First-principles data

Cs₂LiNF₆ in Fm3̄m, No. 225 / PET-OMat-S (machine-learned potential) / V/N: 16 Å³ per atom
HfAl₄GeSb in Amm2, No. 38 / r2SCAN / V/N: 21 Å³ per atom
Sc₆RuRh₅ in Cmmm, No. 65 / r2SCAN / V/N: 16 Å³ per atom
Zn₂Sn₂As₃Sb in C2, No. 5 / PBEsol / V/N: 26 Å³ per atom
FeSnNi₆ in P4/mmm, No. 123 / r2SCAN / V/N: 12 Å³ per atom
Y₃MgAl in P4₂nm, No. 102 / r2SCAN / V/N: 28 Å³ per atom
Pd₅Au₂ in C2/c, No. 15 / r2SCAN / V/N: 16 Å³ per atom
Zr2O in P42/mnm / r2SCAN / V/N: 16 Å³ per atom
Ba₂BiSb₃S₈ in Cm, No. 8 / MACE-MPA-0+D3(BJ) (machine-learned potential) / V/N: 27 Å³ per atom
ZrHfPd₂Si₄ in Pm, No. 6 / r2SCAN (remark: doubtful: it relaxed to a cell whose proportions differ from the given one's by over 8%) / V/N: 17 Å³ per atom
YAgF₄ in Cmmm, No. 65 / r2SCAN / V/N: 17 Å³ per atom
CaGeN₂ in P2₁2₁2₁, No. 19 / r2SCAN / V/N: 13 Å³ per atom
Li2CoAgH6 in P-3m1 / r2SCAN / V/N: 9 Å³ per atom
TiSi₄C₅ in I4̄, No. 82 / MS0 / V/N: 11 Å³ per atom
Sn4Si3C in P3m1, +2.25% biaxial strain in the (0001) plane / r2SCAN / V/N: 25 Å³ per atom
ScHf₂P₃ in Pnma, No. 62 / r2SCAN / V/N: 18 Å³ per atom
Ag₃Sn in Fm3̄m, No. 225 / PBEsol / V/N: 18 Å³ per atom [measured: Ag3Sn (Pmmn): volume = 18.49 Å³/atom (diffraction)]
CoGe(BO₃)₂ in R3̄, No. 148 / r²SCAN+U / V/N: 9 Å³ per atom
Ba₂Sr₂N₂FBr in P2/m, No. 10 / r2SCAN / V/N: 24 Å³ per atom
K₂Mn₃(HPO₃)₄ in R3̄m, No. 166 / r²SCAN+U / V/N: 12 Å³ per atom [measured: volume = 12.15 Å³/atom (293 K, diffraction)]
Cd₂Zn₂TeSe₃ in C2, No. 5 / r²SCAN+rVV10 / V/N: 27 Å³ per atom
ZrPtPdZn in I-4m2 / r2SCAN / V/N: 16 Å³ per atom
LaCoPtSi₂ in P4/nmm, No. 129 / r2SCAN / V/N: 17 Å³ per atom
C₁₀H₄Fe₂O₇S in P1̄, No. 2 / r²SCAN+rVV10 / V/N: 13 Å³ per atom [measured: volume = 14.11 Å³/atom (298 K, diffraction)]